Computed values

YPd$_5$P$_2$ (Immm)
functional: DFT (r2SCAN)
optical absorption per unit volume of a small spherical particle in water between 400 and 700 nm: 20 μm²/μm³
optical absorption per unit volume of a small spherical particle in water between 700 and 1350 nm: 6.5 μm²/μm³

Na$_2$Cu$_2$SnS$_4$ (C2/m)
functional: DFT (r2SCAN)
optical absorption per unit volume of a small spherical particle in water between 400 and 700 nm: 9.8 μm²/μm³
optical absorption per unit volume of a small spherical particle in water between 700 and 1350 nm: 2.4 μm²/μm³

arsenopyrite-type RuSbS, sulfur vacancy (V$_\text{S}$), Δμ at the growth limit of lowest defect ΔH$_f$
functional: r²SCAN with HSE06 band edges
formation energy at the VBM for charge state -1: 3.49 eV
formation energy at the VBM for charge state -2: 4.38 eV

Ag$_2$Zn$_5$Al (Pbam)
functional: DFT (r2SCAN)
average Bader volume per Ag atom: 18.5 Å³
average Bader volume per Zn atom: 14.4 Å³
average Bader volume per Al atom: 12.0 Å³

BaAuZn$_2$Sn (I4mm)
functional: hybrid DFT (HSE06)
calculated band gap: 0.00 eV

MgMnGa$_4$Se$_8$ (C2)
functional: r²SCAN+rVV10
electron DOS effective mass: 0.27 m0
300 K effective density of conduction-band states N$_C$: 3.6e+18 cm⁻³
energy difference from the first conduction band to the next with the same spin: 0.27 eV
hole eff. mass: 2.9 m0
m$_h$* (DOS): 4.4 m0
effective density of states in the valence band at 300 K: 2.3e+20 cm⁻³

CoHfBr$_6$ (P$\bar{3}$1c)
functional: hybrid DFT (HSE06)
calculated band gap: 3.60 eV

Ti$_2$MnPt (P4/mmm)
functional: DFT (r2SCAN)
Curie point T$_c$: 1470 K
mean-field transition temperature T$_{MF}$: 1780 K
Weiss temperature θ$_W$: 1780 K
magnon band width: 421 meV

Ba$_3$Si$_2$B$_6$O$_{16}$ (P$\bar{1}$)
functional: DFT (r2SCAN)
hole effective mass at 43° from the c* axis: 6.4 m0
hole effective mass at 29° from the normal to the ac plane: 15 m0
m$_h$ at 28° to [100]: 27 m0

2D heterostructure SiH/GeH
functional: r²SCAN+rVV10 with HSE06 band edges
remark: this method failed a lab check: barrier for holes
VBM of GeH relative to SiH: 0.446 eV

K3ReO2(CN)4 (P-1)
functional: DFT (r2SCAN)
K root mean square displacement (1D RMSD) at 0 K: 0.068 Å
Re root mean square displacement (1D RMSD) at 0 K: 0.039 Å
C root mean square displacement (1D RMSD) at 0 K: 0.069 Å
O root mean square displacement (1D RMSD) at 0 K: 0.070 Å
N root mean square displacement (1D RMSD) at 0 K: 0.085 Å

ordered GaSb$_{0.25}$As$_{0.75}$ (P$\bar{4}$3m)
functional: r²SCAN+rVV10
magnetic moment: 0.00 μ_B/atom

Co2NbTe6 (P63/mmc)
functional: r²SCAN+rVV10
mass per unit volume: 7.49 g/cm³
E$_{compound}$ − E$_{competing}$ phases: 21 meV atom⁻¹
E$_{coh}$ per atom: 3.82 eV/atom
density of states at the Fermi energy: 0.54 per eV per atom

β-V$_2$O$_5$, +2.4% [100] uniaxial strain
functional: DFT (LDA)
calculated minimum direct band gap: 1.633 eV
measured: unstrained V2O5 (Pmmn): smallest direct gap 2.3 eV (powder, diffuse reflectance)

Li$_3$TiPt$_4$ (I4/mmm)
functional: DFT (r2SCAN)
average Bader charge of Li: 0.85 e
average Bader charge of Ti: 1.66 e
average Bader charge of Pt: -1.05 e

CaPu(PO$_4$)$_2$ (C2/m)
functional: DFT (r2SCAN)
effective density of states in the valence band at 300 K: 3.5e+20 cm⁻³
spacing between the uppermost valence band and the next one of like spin: 0.00 eV
energy distance to the opposite-spin VBM: 0.20 eV